[PET-OMat-S (machine-learned potential)] SrBiSbO6 in P312: atomic volume = 15.9 Å³/atom
[r2SCAN+rVV10] PbBi2S4 in Imma: atomic volume = 27.3 Å³/atom [expt.: PbBi2S4 (Pnma): volume = 25.19 Å³/atom (diffraction)]
[r²SCAN] Os4Ir in R3m, rhombohedral: calculated density = 22.52 g/cc, E_hull (compound itself excluded from the hull) = 16 meV/atom, crystal binding energy relative to isolated atoms = 7.91 eV atom⁻¹, density of states at the Fermi energy = 0.63 per eV per atom
[PBEsol on HSE06 bands + SOC] GaP (gallium phosphide), -2% biaxial strain parallel to (111): directionally averaged electron mobility at room temperature = 213.5 cm² V⁻¹ s⁻¹, average electron mobility μ_e parallel to the strain plane at room temperature = 163.9 cm² V⁻¹ s⁻¹, mobility of electrons along the normal to the strained plane at room temperature = 312.6 cm² V⁻¹ s⁻¹, hole mobility μ_h at room temperature (averaged over directions) = 358.7 cm² V⁻¹ s⁻¹, average hole drift mobility in the plane of strain at room temperature = 464.6 cm² V⁻¹ s⁻¹, hole mobility perpendicular to the strained plane at room temperature = 146.9 cm² V⁻¹ s⁻¹ [expt.: unstrained GaP (F-43m): hole mobility = 150 cm²/(V s) (298 K); unstrained GaP (zincblende, F-43m): electron mobility = 150 cm²/(V s) (300 K, intrinsic)]
[HSE06] Ti2GeO6 in C2, monoclinic: atomic volume = 21.9 Å³/atom
[PET-OMat-S+D3(BJ) (machine-learned potential)] Ba2PI in R-3m, rhombohedral: atomic volume = 39.6 Å³/atom
[PBE] K2Te in Fm-3m: electron effective mass = 0.30 m₀
[r2SCAN, Reuss's bound at 300 K] Na2Pd3In in R-3m, rhombohedral: Reuss bulk modulus K_R at room temperature (r2SCAN) = 71.9 GPa
[PBE] RbAgSm2S4 in Cmcm, orthorhombic: E_form = -1.59 eV atom⁻¹
[r2SCAN+U] NiAs-type MnO in P63/mmc: calculated density = 5.45 g/cc, E_hull (compound itself excluded from the hull) = 96 meV/atom [expt.: MnO (manganosite, Fm-3m): density = 5.4 g/cm³]
[LDA] BaSn in Cmcm, orthorhombic: atomic volume = 36.9 Å³/atom [expt.: volume = 38.53 Å³/atom (diffraction)]
[r²SCAN] LiNiFeO4 in P2/m, monoclinic: atomic volume = 9.8 Å³/atom